Calculated properties

- ordered Sr<sub>0.25</sub>Ca<sub>0.75</sub>O (space group Pm-3m, cubic), +1% equibiaxial strain in (001): r2SCAN+D3(BJ)-ATM average volume per atom 14.8 Å³ per atom
- Bi<sub>2</sub>Cu<sub>2</sub>HfO<sub>4</sub>Se<sub>2</sub> (space group I4/mmm, tetragonal): DFT (r2SCAN) average volume per atom 15.3 Å³ per atom
- BiSe<sub>2</sub> (space group C2/m, monoclinic), under uniaxial strain of -2.4% in the [010] direction: GFN1-xTB (tight binding) average volume per atom 23.4 Å³ per atom
- Mg6GaBi3 (space group Pbam): r2SCAN+rVV10 average volume per atom 25.9 Å³ per atom
- RbSb2Se4 (space group P-1): r2SCAN+rVV10 average volume per atom 29.9 Å³ per atom
- ScAlN2 (space group P3m1), +1% biaxial strain in the (11-20) plane: DFT (r2SCAN) average volume per atom 12.5 Å³ per atom
- PbAg2Se2 (space group P-3m1): vdW-DF2 average volume per atom 28.1 Å³ per atom
- BeHgCdS3 (space group Imm2): MACE-MPA-0 (machine-learned potential) average volume per atom 21.9 Å³ per atom
- CaFe4Al8 (space group I4/mmm): DFT (r2SCAN) average volume per atom 14.8 Å³ per atom
- FrTcO<sub>4</sub> (space group I4<sub>1</sub>/amd, tetragonal): DFT (r2SCAN) average volume per atom 22.0 Å³ per atom
- Na<sub>3</sub>TlF<sub>6</sub> (space group R-3, rhombohedral): DFT (r2SCAN) average volume per atom 14.8 Å³ per atom
- NaInGeO<sub>4</sub> (space group I-4, tetragonal): DFT-PBEsol average volume per atom 16.2 Å³ per atom
- Al5P2As3 (space group I-4m2), at 1.5 GPa: GFN1-xTB (tight binding) average volume per atom 21.1 Å³ per atom
- TlPdPuS<sub>3</sub> (space group Cmcm, orthorhombic): DFT (r2SCAN) average volume per atom 23.4 Å³ per atom
- Cu<sub>3</sub>GeTe<sub>2</sub> (space group P6<sub>3</sub>/mmc, hexagonal): DFT (r2SCAN) average volume per atom 20.5 Å³ per atom
- LaCuNiGe<sub>2</sub> (space group I-4m2, tetragonal): DFT-PBEsol average volume per atom 17.2 Å³ per atom
- Cu2ZnHfS4 (space group I-4): DFT-PBEsol average volume per atom 19.2 Å³ per atom
- LaYP<sub>2</sub> (space group R-3m, rhombohedral): DFT (r2SCAN) average volume per atom 25.4 Å³ per atom
- Sr<sub>2</sub>In<sub>3</sub>Sn<sub>2</sub> (space group C2/m, monoclinic): DFT (r2SCAN) average volume per atom 30.4 Å³ per atom
- Gd2Tl (space group P63/mmc): DFT (r2SCAN) average volume per atom 29.1 Å³ per atom; vs expt.: volume 28.34 Å³/atom (diffraction)
- Tb<sub>2</sub>Rh<sub>3</sub>Ge<sub>5</sub> (space group Ibam, orthorhombic): DFT (r2SCAN) average volume per atom 17.7 Å³ per atom
- RuNi (space group P3m1): r2SCAN+rVV10 average volume per atom 12.2 Å³ per atom
- Ta<sub>4</sub>Ti<sub>3</sub> (space group P6/mmm, hexagonal): DFT-PBEsol average volume per atom 17.0 Å³ per atom
- CsBi<sub>2</sub>F<sub>7</sub> (space group Cmmm, orthorhombic): PET-MAD-S 1.6 (machine-learned potential) average volume per atom 19.7 Å³ per atom
- VSTe (space group P2/m, monoclinic): r2SCAN+rVV10 average volume per atom 21.7 Å³ per atom
- UOs<sub>2</sub>Si<sub>2</sub> (space group I4/mmm, tetragonal): DFT (r2SCAN) average volume per atom 16.7 Å³ per atom
- Th<sub>3</sub>RuI<sub>3</sub> (space group P2<sub>1</sub>/m, monoclinic): r2SCAN+rVV10 average volume per atom 34.4 Å³ per atom
- SrCa<sub>2</sub>LaRh (space group P4/mmm, tetragonal): DFT (r2SCAN) average volume per atom 37.1 Å³ per atom
- Hf<sub>2</sub>Zr<sub>2</sub>NbS<sub>10</sub> (space group P3m1, trigonal), -0.5% equibiaxial strain in (0001): rev-vdW-DF2 average volume per atom 21.5 Å³ per atom
- Y<sub>2</sub>CS (space group R-3m, rhombohedral): r2SCAN+rVV10 average volume per atom 18.9 Å³ per atom
- Na<sub>2</sub>GeIr<sub>2</sub>S<sub>6</sub> (space group C2/m, monoclinic): DFT (r2SCAN) average volume per atom 19.6 Å³ per atom
- LiCa<sub>2</sub>N<sub>8</sub> (space group P4/mmm, tetragonal): DFT (r2SCAN) average volume per atom 12.4 Å³ per atom